Measured properties

Q: What unit cell volume has been measured for Rb2LiGaF6 (R-3m, hexagonal axes, 60 atoms per cell, diffraction)?
A: 850 Å³.

Task: give the experimental result for UN2 (C1, Fm-3m, 12 atoms per cell).
Answer: unit cell volume 149 Å³

Q: What unit cell volume has been measured for V3Si (cubic, Pm-3n, 8 atoms per cell, single crystal, 80 K, undeformed, 24.6 at% Si, Kossel X-ray diffraction)?
A: 105 Å³.

Q: What unit cell volume has been measured for Nd2O3 (hexagonal A-type, P-3m1, Z = 1)?
A: 76 Å³.

Task: give the experimental result for YN (Fm-3m, Z = 4, diffraction).
Answer: unit cell volume 116 Å³

Q: What unit cell volume has been measured for LaNbTeO6 (P-1, Z = 4, diffraction)?
A: 520 Å³.

Q: What unit cell volume has been measured for HgI2 (P42/nmc, 24 atoms per cell, 200 K, diffraction)?
A: 952 Å³.

Task: give the experimental result for InAlZn2O5 ((1,2)-type, P63/mmc, Z = 2).
Answer: unit cell volume 212 Å³

Q: What unit cell volume has been measured for Nb(FeGe)6 (P6/mmm, Z = 1, powder X-ray diffraction)?
A: 176 Å³.

Q: What unit cell volume has been measured for HoH2ClO2 (P21/m, 12 atoms per cell, 140 K, diffraction)?
A: 142 Å³.

Q: What unit cell volume has been measured for TaCo3 (R-3m, hexagonal axes, 36 atoms per cell, diffraction)?
A: 440 Å³.

Task: give the experimental result for Ti3Li2MgO8 (ordered spinel, P4332, Z = 4, X-ray diffraction).
Answer: unit cell volume 587 Å³

Q: What unit cell volume has been measured for ScC4NO10 (P6222, Z = 3, 293 K, diffraction)?
A: 791 Å³.

Task: give the experimental result for MgAl2O4 (Cmcm, Z = 4, single crystal, single-crystal X-ray diffraction).
Answer: unit cell volume 242 Å³

Task: give the experimental result for CrSb2 (Pnnm, Z = 2, diffraction).
Answer: unit cell volume 136 Å³

Q: What unit cell volume has been measured for TaCr2 (C15, Fd-3m, Z = 8)?
A: 340 Å³.

Task: give the experimental result for TiCl3 (P3112, 24 atoms per cell, diffraction).
Answer: unit cell volume 568 Å³

Q: What unit cell volume has been measured for AuCs (CsCl type, Pm-3m, Z = 1)?
A: 77 Å³.

Q: What unit cell volume has been measured for KLiTe (P4/nmm, Z = 2, diffraction)?
A: 181 Å³.

Task: give the experimental result for Cs2LiScCl6 (R-3m, hexagonal axes, Z = 6, diffraction).
Answer: unit cell volume 1660 Å³

Q: What unit cell volume has been measured for BAsO4 (P3121, 18 atoms per cell, diffraction)?
A: 184 Å³.

Q: What unit cell volume has been measured for C4H6O3 (P21/c, Z = 4, 200 K, diffraction)?
A: 461 Å³.

Q: What unit cell volume has been measured for LaAs (NaCl type, Fm-3m, 8 atoms per cell)?
A: 230 Å³.

Task: give the experimental result for NiAs3 (chloanthite (Ni-skutterudite), Im-3, Z = 8).
Answer: unit cell volume 568 Å³